Computed values

compound & space group & case & functional & remark & result & experiment \\
\hline
PdAgO2 & P2/m, no. 10 & - & hybrid DFT (HSE06) & - & computed band gap 1.23 eV & - \\
ZnMo2 & P-3m1, no. 164 & - & DFT-PBEsol & - & bulk modulus 219 GPa & - \\
ordered MgSe0.5S0.5 & R-3m, no. 166 & (10-17)-oriented surface & r²SCAN+rVV10 & - & surface energy 0.69 J/m2 & - \\
TiHf3C4 & Pm-3m, no. 221 & - & PBEsol+DMFT at 600 K with a fixed double counting, paramagnetic & - & paramagnet's gap by DMFT 0.0 eV; mass enhancement by DMFT 1.02; electronic heat capacity coefficient γ by DMFT, per formula unit 2.6 mJ/(mol K²); largest instantaneous local moment along one axis by DMFT 1.48 μB; paramagnet's largest lasting local moment along one axis by DMFT 0.00 μB & - \\
SnHgCu2Te2S2 & C2, no. 5 & - & r²SCAN+rVV10 & - & bulk modulus 61 GPa & - \\
Al2TaSc & P4/mmm, no. 123 & - & DFT (r2SCAN) & - & plasma frequency 3.96 eV; rms Fermi velocity 5.31 ×10⁵ m/s; resistivity times mean free path 17.8 ×10⁻¹⁶ Ω m²; lowest plasma frequency 2.54 eV; highest plasma frequency 4.51 eV; resistivity times mean free path along best axis 13.8 ×10⁻¹⁶ Ω m² & - \\
SnCuLa3S7 & P6_3, no. 173 & absolute temperature 300 K & DFT (r2SCAN) & - & lattice thermal conductivity within one 100 nm grain (a) 1.1 W/(m K); lattice thermal conductivity within one 100 nm grain (b) 1.1 W/(m K); lattice thermal conductivity within one 100 nm grain (c) 1.4 W/(m K) & - \\
LiTl3Pa2Se6 & C2/m & - & r²SCAN+rVV10 & - & computed band gap 0.50 eV & - \\
defect chalcopyrite CdGa2Te4 & I-4 & at 300 K & r²SCAN+rVV10 & - & lattice thermal conductivity (a) 3.3 W/(m K); lattice thermal conductivity (b) 3.3 W/(m K); lattice thermal conductivity (c) 3.8 W/(m K) & - \\
Ba2Cu3Ga & Pmm2 & - & DFT-PBEsol & - & lowest optical phonon at the zone centre (negative if imaginary) 64.90 cm⁻¹ & - \\
GaAu2AgBa & I-4m2, no. 119 & - & DFT (r2SCAN) & - & plasma frequency 4.92 eV; rms Fermi velocity 7.68 ×10⁵ m/s; resistivity times mean free path 16.1 ×10⁻¹⁶ Ω m²; lowest plasma frequency 3.84 eV; highest plasma frequency 5.38 eV; resistivity times mean free path along best axis 13.5 ×10⁻¹⁶ Ω m² & - \\
PdZrSc2 & P4/mmm, no. 123 & neutral scandium vacancy defect, 32-atom cell, chemical potentials of the pure elements & PET-OMAD-S (machine-learned potential) & - & formation energy 2.26 eV & - \\
Ba2InTaS6 & P21/c & - & r²SCAN+rVV10 & - & quadrupole coupling size (In) 28.7 MHz; highest NQR line (In) 4.73 MHz; field gradient Vzz (Ta) 3.58 ×10²¹ V/m²; field gradient's asymmetry (Ta) 0.22; quadrupole coupling size (Ta) 274 MHz; highest NQR line (Ta) 58.5 MHz & - \\
CuBaAs & P-6m2, no. 187 & negative charge carriers (e⁻) & HSE06 + SOC & - & Seebeck coefficient at 600 K (doping 1e+18 per cm³) -27 μV/K; Seebeck coefficient at 600 K (doping 1e+19 per cm³) -585 μV/K; Seebeck coefficient at 600 K (doping 1e+20 per cm³) -418 μV/K; Seebeck coefficient at 600 K (doping 1e+21 per cm³) -220 μV/K & - \\
Ga0.875Al0.125As/Al0.3125In0.6875P heterojunction on a (001) GaAs substrate & - & - & HSE06 + SOC & - & electron barrier from the first layer into the second 0.214 eV; hole barrier from the first layer into the second 0.483 eV; computed first layer's gap 1.439 eV; computed second layer's gap 2.137 eV & - \\
AuCu3-type Pd3Lu & - & - & DFT (LDA) & - & volume 15.7 Å³/atom & volume = 16.43 Å³/atom (diffraction) \\
LiTi3N4 & Cmmm & - & DFT (r2SCAN) & - & plasma frequency 4.73 eV; rms Fermi velocity 6.72 ×10⁵ m/s; resistivity times mean free path 14.9 ×10⁻¹⁶ Ω m²; lowest plasma frequency 4.44 eV; highest plasma frequency 4.88 eV; resistivity times mean free path along best axis 14.2 ×10⁻¹⁶ Ω m² & - \\
struvite-type TlMgAsO4·6H2O & - & - & r²SCAN+rVV10 & - & hole mass (along c) 5.7 m_e; hole mass (along a) 9.4 m_e; hole mass (along b) 31 m_e & - \\
Ag2LaF6 & C2/m, no. 12 & - & DFT (r2SCAN) & - & formation energy -2.62 eV/atom & - \\
GaZn2Co & Pmmn, no. 59 & - & DFT (r2SCAN) & - & largest spin moment within a sphere 0.68 μB & - \\
PdAs2O6 & P-31m, no. 162 & absolute temperature 300 K & DFT (r2SCAN) & - & lattice thermal conductivity within one 100 nm grain (a) 14 W/(m K); lattice thermal conductivity within one 100 nm grain (b) 14 W/(m K); lattice thermal conductivity within one 100 nm grain (c) 7.0 W/(m K) & - \\
Mg2B2O5 & P-1 & - & r²SCAN + SOC & - & r2SCAN gap with the coupling 6.04 eV & - \\
NiSb(PO4)2 & P21/m & - & hybrid DFT (HSE06) & - & computed band gap 1.05 eV & - \\
Th2CuAgP2O2 & P-4m2 & - & SevenNet-l3i5 (machine-learned potential) & - & volume 16.7 Å³/atom & - \\
C15H30InN3O3S3 & P-1 & - & HSE06+D3 & doubtful: the cell isn't fully relaxed & computed smallest direct gap 5.002 eV; hole mass (harmonic mean over directions) 4.780 m_e & - \\
La6FeSn2 & Fm-3m & - & DFT (r2SCAN) & - & mean Bader basin volume (La) 27.6 Å³; mean Bader basin volume (Fe) 19.1 Å³; mean Bader basin volume (Sn) 46.4 Å³ & - \\
V2GeN & P6_3/mmc, no. 194 & - & DFT (r2SCAN) & - & formation energy -0.81 eV/atom & - \\
ordered Cs0.5Rb0.5AuO & Amm2, no. 38 & - & hybrid DFT (HSE06) & - & computed band gap 2.38 eV & - \\
Pb5Ge3O8 & Cm, no. 8 & - & hybrid DFT (HSE06) & - & computed smallest direct gap 2.692 eV & - \\
Mg3La2Ca & P4/mmm, no. 123 & - & DFT (r2SCAN) & - & absorption of a small sphere in water (400 to 700 nm) 23 μm²/μm³; absorption of a small sphere in water (700 to 1350 nm) 5.8 μm²/μm³ & - \\
Zn10Cu2Sc & Fmmm, no. 69 & - & DFT (r2SCAN) & - & formation energy -0.19 eV/atom & - \\
Au2ScMg & Fm-3m, no. 225 & - & SOGGA & - & formation energy -0.73 eV/atom & - \\